Chlorine
Electron affinity: 3.61 eV

Argon
Electron affinity: no stable anion

Potassium
Electron affinity: 0.50 eV

Calcium
Electron affinity: 0.025 eV

Scandium
Electron affinity: 0.18 eV

Titanium
Electron affinity: 0.076 eV

Vanadium
Electron affinity: 0.53 eV

Chromium
Electron affinity: 0.68 eV

Manganese
Electron affinity: no stable anion

Iron
Electron affinity: 0.15 eV